{"compound": "CuZnP2O7", "space_group": "C2, no. 5", "method": "r²SCAN", "volume [Å³ per atom]": 10.8}
{"compound": "ZrSc2Pt3Pd3In3", "space_group": "Imm2, no. 44", "system": "-2% biaxial strain in the (100) plane", "method": "HSE", "volume [Å³ per atom]": 17.3}
{"compound": "Y3SI7", "space_group": "P3m1, no. 156", "method": "r2SCAN+rVV10", "volume [Å³ per atom]": 39.2}
{"compound": "Li3SeO4F", "space_group": "P-43m, no. 215", "method": "GGA-PBEsol", "volume [Å³ per atom]": 11.1}
{"compound": "TiTa3B8", "space_group": "P6/mmm, no. 191", "method": "r²SCAN", "volume [Å³ per atom]": 9.0}
{"compound": "Y2Zn4Al3Ga", "space_group": "C222", "method": "r²SCAN", "volume [Å³ per atom]": 18.1}
{"compound": "HfSn2S6", "space_group": "R-3, no. 148", "system": "at 2 GPa", "method": "optB88-vdW", "volume [Å³ per atom]": 22.1}
{"compound": "Ta49As6Se17", "space_group": "P1, no. 1", "method": "r2SCAN+rVV10", "volume [Å³ per atom]": 18.5}
{"compound": "TmSnGe", "space_group": "Cmcm, no. 63", "method": "r²SCAN", "volume [Å³ per atom]": 22.8}
{"compound": "LiBaGaO3", "space_group": "Cmcm, no. 63", "method": "r²SCAN", "volume [Å³ per atom]": 12.6}
{"compound": "LiCuTe", "space_group": "F-43m, no. 216", "method": "r²SCAN", "volume [Å³ per atom]": 20.0}
{"compound": "Nb4VMo", "space_group": "P-3m1, no. 164", "method": "MACE-MPA-0 (machine-learned potential)", "volume [Å³ per atom]": 17.1}
{"compound": "millerite (NiS)", "space_group": "R3m", "observed": "volume = 14.02 Å³/atom (diffraction)", "method": "r²SCAN", "volume [Å³ per atom]": 13.9}
{"compound": "GdRuO4", "space_group": "Pca21, no. 29", "method": "r²SCAN", "volume [Å³ per atom]": 13.1}
{"compound": "CuGa3As2Se2", "space_group": "P-4m2", "method": "r²SCAN", "volume [Å³ per atom]": 22.3}
{"compound": "Bi2O2S (bismuth oxysulphide)", "space_group": "I4/mmm, no. 139", "method": "r²SCAN", "volume [Å³ per atom]": 17.7}